r²SCAN run on ScAl3 (scandium trialuminide) [#221], lattice fixed to that of LiAl3 finished: intrinsic resistivity at 300 K = 5.0 μΩ cm
r²SCAN run on LuNiOsSi2 [#119] finished: intrinsic resistivity at 300 K = 17.6 μΩ cm
GGA-PBEsol run on TaVN2 [#187] finished: intrinsic resistivity at 300 K = 24.3 μΩ cm
GGA-PBEsol run on Ta [Im-3m], +0.75% biaxial strain in the (001) plane finished: intrinsic resistivity at 300 K = 12.8 μΩ cm [experiment: unstrained Ta (bcc, Im-3m): resistivity = 12.4 μΩ cm (293 K)]
r²SCAN run on hexagonal magnesium diboride finished: intrinsic resistivity at 300 K = 6.6 μΩ cm [experiment: resistivity = 9.6 μΩ cm (polycrystal, 300 K)]
r²SCAN run on Ac2GeBr [#166] finished: intrinsic resistivity at 300 K = 44.7 μΩ cm
GGA-PBEsol run on Ta2NbCN2 [#156] finished: intrinsic resistivity at 300 K = 18.9 μΩ cm
GGA-PBEsol run on anti-CdI2-type tantalum hemicarbide, under 3 GPa pressure finished: intrinsic resistivity at 300 K = 14.2 μΩ cm [experiment: Ta2C (P-3m1) at ambient pressure: resistivity = 49 μΩ cm (293 K)]